Calculations on MnTiWO6 (P42nm) with r2SCAN+U yield a net magnetization of 0.00 Bohr magnetons per atom. With DFT-r2SCAN, we obtain for Nb<sub>2</sub>VSiC (Cmcm) a cell volume per atom of 13.6 Å³/atom. With GW (G₀W₀@PBEsol), we obtain for NaLiSe (F-43m) a theoretical bandgap energy of 4.09 eV. Calculations on Ca<sub>4</sub>Mn (P-3m1) with DFT-r2SCAN yield a net magnetization of 0.00 Bohr magnetons per atom. With PET-OMAD-S (machine-learned potential), we obtain for CrB-type calcium monosilicide (Cmcm) (+1.6% biaxial strain in the (001) plane, other dimensions held) a lowest Γ-point phonon frequency excluding acoustic modes (imaginary reported as negative) of 149.8 cm-1. Calculations on W<sub>2</sub>FeB<sub>2</sub> (Immm) with DFT-r2SCAN yield a cell volume per atom of 10.3 Å³/atom. With PET-OMat-S (machine-learned potential), we obtain for lanthanum disilicide (LaSi<sub>2</sub>) (I4/mmm) a lowest Γ-point phonon frequency excluding acoustic modes (imaginary reported as negative) of 167.1 cm-1. With DFT-r2SCAN, we obtain for Rb<sub>2</sub>VO<sub>2</sub>(AsO<sub>4</sub>) (P2<sub>1</sub>) a crystal density of 3.30 g/cc, an energy above the convex hull of competing phases of 8 meV atom⁻¹ and a cohesive energy (E<sub>coh</sub>) of 4.70 eV per atom. With DFT-r2SCAN, we obtain for ZrOs<sub>2</sub> (I4/mmm) a crystal density of 15.80 g/cc, a cohesive energy (E<sub>coh</sub>) of 7.15 eV per atom and a D(E<sub>F</sub>) of 0.906 per eV per atom. With DFT (LDA), we obtain for half-Heusler magnesium silver antimonide a density of states within about 0.4 eV of the Fermi energy of 0.154 states/eV per atom. Experimentally, Ti (P63/mmc) has a volume of 17.64 Å³/atom (diffraction). Calculations on alpha-Ti (P63/mmc) with PET-OMat-S (machine-learned potential) yield a cell volume per atom of 17.3 Å³/atom. Calculations on WSe<sub>2</sub> doped to 10^17.1 cm⁻³ with niobium, grown at 600 °C in 10^−3.5 bar of hydrogen with the anion chemical potential a fraction 0.3 of the way from the anion-poor to the anion-rich limit, and subsequently annealed at 425 °C with r2SCAN (remark: an upper limit) yield a log10 of the number of compensating elementary charges per cm³ of 12. Calculations on K<sub>2</sub>MgF<sub>4</sub> (I4/mmm) with r2SCAN+rVV10 yield an E<sub>form</sub> of -3.44 eV per atom. With DFT-r2SCAN, we obtain for Mn<sub>3</sub>CrS<sub>4</sub> (Pmn2<sub>1</sub>) an E<sub>form</sub> of -0.97 eV per atom. With DFT-r2SCAN, we obtain for LaFe<sub>2</sub>Ni<sub>3</sub> (P6/mmm) a crystal density of 7.94 g/cc, an energy above the convex hull of competing phases of 50 meV atom⁻¹, a cohesive energy (E<sub>coh</sub>) of 4.66 eV per atom and a D(E<sub>F</sub>) of 0.42 per eV per atom. Calculations on V3WMn8Al2Si2 (P4/mmm) with DFT-r2SCAN yield a net magnetization of 1.18 Bohr magnetons per atom.